Simulation summary

DFT (r2SCAN) gives Ti8CoCu3 (space group P4/mmm) a highest spin moment in any atom-centred sphere of 1.18 μ_B.

r²SCAN+U gives AcCr4Mn3O12 (space group No. 204) a highest spin moment in any atom-centred sphere of 3.39 μ_B.

r²SCAN+U gives CaFe2O4 (calcium ferrite) (space group No. 59) a highest spin moment in any atom-centred sphere of 4.00 μ_B, a mean spin splitting ⟨ΔEs⟩ of the filled bands (topmost 1 eV) of 0.002 eV, an average spin splitting in the lowest 1 eV of unoccupied states of 0.00 eV and an energy change from the most favourable altermagnetic order to the most favourable competing order of 0.7 meV per magnetic atom. Experiment gives CaFe2O4 (Pnma) an ordered moment of 4 μB (for Fe, 4.2 K).

r²SCAN+U predicts that KMn3AlO8 (space group Cm) has a highest spin moment in any atom-centred sphere of 2.59 μ_B.

DFT (r2SCAN) predicts that ScTi3 (space group No. 59) has a highest spin moment in any atom-centred sphere of 0.56 μ_B.

DFT (r2SCAN) gives GeMnPt (space group No. 62) a highest spin moment in any atom-centred sphere of 4.15 μ_B and an energy change from the most favourable altermagnetic order to the most favourable competing order of -75 meV per magnetic atom.

r²SCAN+U predicts that CoZrSbO6 (space group P42nm) has a highest spin moment in any atom-centred sphere of 3.07 μ_B and an energy change from the most favourable altermagnetic order to the most favourable competing order of -13 meV per magnetic atom.

DFT (r2SCAN) predicts that CGdOs2P (space group No. 63) has a highest spin moment in any atom-centred sphere of 6.97 μ_B.

r²SCAN+U gives AgCu3O4 (space group P42/m) a highest spin moment in any atom-centred sphere of 0.65 μ_B and an energy change from the most favourable altermagnetic order to the most favourable competing order of -21 meV per magnetic atom.

DFT (r2SCAN) predicts that Al5AuCo4 (space group No. 123) has a highest spin moment in any atom-centred sphere of 0.75 μ_B.

r²SCAN+U predicts that Mn2O8Sn3 (space group No. 12) has a highest spin moment in any atom-centred sphere of 4.14 μ_B.

r²SCAN+rVV10 predicts that Br5ClNbRb2 (space group No. 107) has a highest spin moment in any atom-centred sphere of 0.61 μ_B.

r²SCAN+U gives O5PVZn (space group No. 15) a highest spin moment in any atom-centred sphere of 1.51 μ_B and an energy change from the most favourable altermagnetic order to the most favourable competing order of -18 meV per magnetic atom.

r²SCAN+rVV10 gives VTe (vanadium monotelluride) (space group No. 129) a highest spin moment in any atom-centred sphere of 1.75 μ_B.

DFT (r2SCAN) gives Fe3La2Si5 (space group No. 72) a highest spin moment in any atom-centred sphere of 2.32 μ_B and an energy change from the most favourable altermagnetic order to the most favourable competing order of -115 meV per magnetic atom.

r²SCAN+U gives CdCuO4Pd (space group No. 74) a highest spin moment in any atom-centred sphere of 0.68 μ_B and an energy change from the most favourable altermagnetic order to the most favourable competing order of -10 meV per magnetic atom.

DFT (r2SCAN) gives Ca2YMg (space group P4mm) a highest spin moment in any atom-centred sphere of 0.27 μ_B.

DFT (r2SCAN) predicts that LaO2PuSb2Zn2 (space group No. 99) has a highest spin moment in any atom-centred sphere of 4.38 μ_B.

r²SCAN+U gives F6FeMn2 (space group No. 136) a highest spin moment in any atom-centred sphere of 4.24 μ_B, a mean spin splitting ⟨ΔEs⟩ of the filled bands (topmost 1 eV) of 0.055 eV, an average spin splitting in the lowest 1 eV of unoccupied states of 0.020 eV and an energy change from the most favourable altermagnetic order to the most favourable competing order of 3.7 meV per magnetic atom.

r²SCAN+U gives Ca2TiMoO6 (space group P-1) a highest spin moment in any atom-centred sphere of 1.06 μ_B.

r²SCAN+U+rVV10 predicts that Pb2CrCl6 (space group P21/c) has a highest spin moment in any atom-centred sphere of 3.45 μ_B and an energy change from the most favourable altermagnetic order to the most favourable competing order of -0.5 meV per magnetic atom.

r²SCAN+rVV10 gives Tl4ScPu3S8 (space group R-3m) a highest spin moment in any atom-centred sphere of 4.70 μ_B.

DFT (r2SCAN) predicts that Fe4Ni4PdS8 (space group No. 216) has a highest spin moment in any atom-centred sphere of 2.94 μ_B, a mean spin splitting ⟨ΔEs⟩ of the filled bands (topmost 1 eV) of 0.062 eV, an average spin splitting in the lowest 1 eV of unoccupied states of 0.045 eV, a highest degree of spin polarisation of an electric current of 39 % and an energy change from the most favourable altermagnetic order to the most favourable competing order of 1.7 meV per magnetic atom.

DFT (r2SCAN) predicts that AlMnZn6 (space group No. 123) has a highest spin moment in any atom-centred sphere of 3.71 μ_B.

r²SCAN+rVV10 gives Ce3PaS8Tl3 (space group No. 166) a highest spin moment in any atom-centred sphere of 1.00 μ_B.

r²SCAN+rVV10 gives EuSe4Y2 (space group No. 62) a highest spin moment in any atom-centred sphere of 6.87 μ_B and an energy change from the most favourable altermagnetic order to the most favourable competing order of -0.3 meV per magnetic atom.

DFT (r2SCAN) predicts that Cm2O2Se (space group No. 164) has a highest spin moment in any atom-centred sphere of 6.37 μ_B.

DFT (r2SCAN) gives HgZr (space group No. 123) a highest spin moment in any atom-centred sphere of 0.50 μ_B.

r²SCAN+U gives Cu3Mo2O9 (space group No. 62) a highest spin moment in any atom-centred sphere of 0.73 μ_B, a mean spin splitting ⟨ΔEs⟩ of the filled bands (topmost 1 eV) of 0.005 eV, an average spin splitting in the lowest 1 eV of unoccupied states of 0.001 eV and an energy change from the most favourable altermagnetic order to the most favourable competing order of 0.7 meV per magnetic atom. Measurements on it find an ordered moment of 0.74 μB (for Cu, the largest of the copper sites' moments, at 1.6 K, by neutron diffraction, on a powder).

DFT (r2SCAN) predicts that AsMnZr (space group No. 139) has a highest spin moment in any atom-centred sphere of 3.50 μ_B and an energy change from the most favourable altermagnetic order to the most favourable competing order of -19 meV per magnetic atom.

DFT (r2SCAN) predicts that Sc3Fe2RhGe3 (space group Amm2) has a highest spin moment in any atom-centred sphere of 2.48 μ_B and an energy change from the most favourable altermagnetic order to the most favourable competing order of -3.9 meV per magnetic atom.

r²SCAN+U gives F5LaNi (space group No. 15) a highest spin moment in any atom-centred sphere of 1.74 μ_B, a mean spin splitting ⟨ΔEs⟩ of the filled bands (topmost 1 eV) of 0.016 eV, an average spin splitting in the lowest 1 eV of unoccupied states of 0.002 eV and an energy change from the most favourable altermagnetic order to the most favourable competing order of 0.0 meV per magnetic atom.